Calculated properties

Crystal	Symmetry	Case	Functional	Remark	Result	expt.
wurtzite ZnS	P63mc	started as wurtzite	r2SCAN	doubtful: it includes the strain energy of another functional's geometry	relative energy vs. the sphalerite-type polymorph 2.70 meV atom⁻¹	-
ZrCuKSe3	No. 65	-	DD-r2SCANH with spin-orbit coupling	-	theoretical energy band gap 1.02 eV	ZrCuKSe3 (Cmcm): band gap 0.9 eV (powder, diffuse reflectance)
Ba2As	No. 166	-	r2SCAN+rVV10	-	mass density 3.69 g/cm^3	-
SnCoO3	No. 148	-	r2SCAN	-	net spin moment 0.00 μ_B/atom	-
TiSiC2	No. 115	-	PBE	-	Θ_D (elastic) 692.3 K	-
Al2Lu	No. 227	with the lattice vectors of LaAl2	r2SCAN	-	density of states within about 0.2 eV of the Fermi energy 0.555 states/eV per atom	-
Cs3As7	No. 11	-	PBEsol	-	theoretical direct band gap 1.41 eV	-
SnTi2O6	No. 15	-	HSE06	-	theoretical direct band gap 4.30 eV	-
hexagonal NiSe	P63/mmc	-	PBE	-	mass density 7.38 g/cm^3; formation energy ΔE_cp relative to the most competing phases 56 meV atom⁻¹; cohesive energy per atom 3.92 eV/atom; DOS(E_F) 0.67 per eV per atom	density 7.2 g/cm³ (hexagonal, 298 K); NiSe (phase not stated): cohesive energy 728 kJ/mol, or 3.77 eV per atom (heats of formation)
Cd5Si5Sb2As8	No. 5	-	r2SCAN	-	formation energy -0.15 eV/atom	-
1T-PdTe2	-	external pressure of 0.5 GPa	PBEsol	-	elastic constant C13 51.54 GPa; elastic constant C33 87.14 GPa; elastic constant C44 35.59 GPa; Poisson's ratio (Voigt–Reuss–Hill average) 0.307; longitudinal sound velocity v_l (polycrystalline) 3.701 km s⁻¹; transverse elastic wave velocity in the polycrystal 1.951 km s⁻¹	-
Ag2CaH2Cl2	P4/mmm	-	PBE+D3(BJ)	-	mean atomic volume 20.4 Å³/atom	-
P-WCu2S4	-	2D sheet, 2L	PBE+D3(BJ)	-	energy of cleavage 0.40 J/m^2	-
Cu- and S-doped ZnTe (N_Cu = 10^17.26 cm⁻³, N_S = 10^17.5 cm⁻³, T_growth = 830 °C, anion share = 0.8)	-	-	VASP (PBEsol)	-	base-10 logarithm of the hole concentration per cm³ 18.85; log₁₀ of the charge carried by compensating defects in e per cm³ 12.17; log₁₀ of the solubility C_sol in cm⁻³ 20.39; dopant supersaturation -0.664 eV	-
K	No. 229	external pressure of 3 GPa	PBE+D3(BJ)	-	mean atomic volume 47.7 Å³/atom	K (Im-3m) at ambient pressure: volume 72.23 Å³/atom (78 K, diffraction)
SnPb2CsO6	No. 12	-	r2SCAN	-	mass density 5.93 g/cm^3; cohesive energy per atom 3.97 eV/atom; DOS(E_F) 0.18 per eV per atom	-
NbWMo2S8	Cm	at 6 GPa	vdW-DF-cx	-	theoretical energy band gap 0.00 eV	-
Be3NiTi3Si2	No. 189	-	a learned potential, which relaxed it where DFT didn't	-	MLIP equilibrium volume V_0 12.31 Å³/atom; MLIP formation energy of the MLIP-relaxed structure -0.490 eV/atom; MLIP E_hull (MLIP-relaxed structure) 60 meV atom⁻¹	-
FeCuLa2O6	No. 148	-	HSE06	-	theoretical direct band gap 1.95 eV; mass density 6.99 g/cm^3	-
Y2O3	No. 167	-	r2SCAN	-	cell length a 5.784 Å; unit cell dimension c 15.08 Å; mass density 5.148 g/cm^3; mean nearest-neighbour distance 2.236 Å; minimum nearest-neighbour distance for Y 2.236 Å	Y2O3 (Ia-3): density 5.01 g/cm³ (298 K)
Bi4Pd3K	No. 164	-	r2SCAN	-	mean atomic volume 27.1 Å³/atom	-
Ru2Sr3O7F2	No. 13	-	r2SCAN	-	mass density 5.68 g/cm^3; formation energy ΔE_cp relative to the most competing phases 25 meV atom⁻¹; cohesive energy per atom 5.26 eV/atom	-
CrFe2O3F3	No. 2	-	r2SCAN+U	the magnetic order is undecided	largest atomic magnetic moment 4.03 μB; μ_0M_s 0.34 T; magnetic energy difference ΔE = E_other − E_FM (lowest-energy other order) -86.7 meV per magnetic atom	-
ZnSiN2	No. 160	-	PBE+D3(BJ)	-	formation energy -0.57 eV/atom	-
Cu2BaO2	No. 21	-	r2SCAN	-	mass density 5.02 g/cm^3; cohesive energy per atom 4.56 eV/atom	-
CuCsO2	No. 63	-	phonons at Γ and the response to a field (r2SCAN)	-	static relative permittivity supplied to AMSET 6.9; effective polar-optical-phonon (POP) energy 20 meV	-
MoV2B4	No. 71	-	PBE	-	smallest principal value of the plasma frequency tensor 4.45 eV; largest principal plasma frequency 5.45 eV; Fermi velocity (RMS average) 4.62 10⁵ m/s; ρλ figure of merit 9.7 10⁻¹⁶ Ω m²; product of bulk resistivity and mean free path along the most favourable axis 7.9 10⁻¹⁶ Ω m²; worst-axis ρλ product 12.2 10⁻¹⁶ Ω m²	-
CdAg2Mg	No. 225	with the lattice vectors of MgAg2Zn	PBEsol	-	mean nearest-neighbour distance 2.761 Å; mean Cd-site bond distance (CN = 8) 2.761 Å	-
Zn11Y3	No. 71	-	r2SCAN	-	current spin polarization (I_maj − I_min)/(I_maj + I_min) 0.0 %; smallest principal value of the plasma frequency tensor 3.48 eV; largest principal plasma frequency 5.12 eV; ρλ figure of merit 16.3 10⁻¹⁶ Ω m²; product of bulk resistivity and mean free path along the most favourable axis 11.7 10⁻¹⁶ Ω m²; worst-axis ρλ product 22.0 10⁻¹⁶ Ω m²	-
Sn4BaCs	No. 216	-	r2SCAN, for the best-conducting or the mean polarisation	-	lowest plasmon energy for the electric field along the most conductive direction or averaged over directions 10.69 eV	-
In3Rh2Ti3	No. 189	-	r2SCAN	-	net spin moment 0.00 μ_B/atom	-
LiInSe2	Pna21	-	r2SCAN+rVV10	-	formation energy -1.03 eV/atom	-